Calculated properties

Compound; Space group; Case; Theory; Calculated Eg [eV]; measured
Cl8 Cr1 Cs4 In1; Cmmm; -; r2SCAN+U; 0.7; -
F1 In1 O1; P4_2/m; -; r²SCAN; 2.0; -
Ag1 O3 Ta1; R-3c; -; DD-r2SCANH with spin-orbit coupling; 3.7; -
orthorhombic ZnSiN2; Pna21; -; GLLB-SC; 5.3; -
Ba2 Cd1 Mg3 Sb4; C222; -; HSE06; 0.6; -
As1 Ga1 In5 Sb5; Cm; -; r²SCAN; 0.0; -
BeZrN2; P21/c; -; HSE06; 3.0; -
Bi2 Hg1 O4; C2/m; -; HSE06; 3.0; -
Al3BN4; P-43m; -; GW (G0W0 from PBEsol); 4.7; -
β-GeBr4; -; +1.5% (001) biaxial strain; r2SCAN+D3(BJ); 3.4; -
Al1 Ir1 Ni1 Ta1; P4mm; -; LDA; 0.0; -
Cd1 S2 Sn1; P-4m2; fixed CdZnS2 cell; rev-vdW-DF2; 0.0; -
Ge8 S1 Se7; Cm; +0.8% (001) biaxial strain; HSE06@PBE; 1.4; -
cubic perovskite PbTiO3; -; -; PBE; 1.6; -
In1 P1; -; -; HSE06; 1.3; band gap 1.35 eV (cubic (-43m))
TiTaRe2; P4mm; -; PBE; 0.0; -
9R Li; R-3m; shear strain of +2.25% between the [11-20] and [0001] directions; r2SCAN+D4; 0.0; unstrained Li (R-3m): band gap 0 eV (a metal, no gap)
Ni1 O3 Si1; R-3; -; r2SCAN+U; 4.1; -
KNaMgH4; I4mm; -; HSE06; 4.3; -
PbSn4Te5; I4/mmm; -; PBE; 0.2; -
Zr3Pt3Sb4; I-43d; -; HSE06; 1.1; -
F1 N1 Ti1; Pmmn; -; r2SCAN+rVV10; 0.9; -
4H-Ag; P63/mmc; -4.5% biaxial strain in the (0001) plane; LDA; 0.0; unstrained Ag (Fm-3m): band gap 0 eV (a metal, no gap)
I1 In1 Se1; Pnma; -; HSE06+D3; 1.7; -
La2 N6 Nb1 Re1; Pc; -; HSE06; 1.6; -
F7 Ga1 Li1 Mn1; Cc; -; r2SCAN+U; 1.9; -
alpha-BiI; -; -; HSE06; 1.2; band gap 0.17 eV (roughly, a direct gap, at 80 K, by angle-resolved photoemission, on a single crystal)
S1 Se1 Sn1; Imma; (110) surface, t_film = 5.3 Å; HSE06@PBE; 1.9; S1 Se1 Sn1 (alloy, P-3m1): band gap 1.59 eV (nanostructure, diffuse reflectance)
Al2 Co1 Os1; P4/mmm; -; PBEsol; 0.0; -
C1 Re3 U1; Pm-3m; -; r²SCAN; 0.0; -
I2 Pb2 S3 Sn2; P-3m1; -; HSE06; 1.0; -
Ba2 Na2 O1 Te2; Pccm; -; HSE06; 2.5; -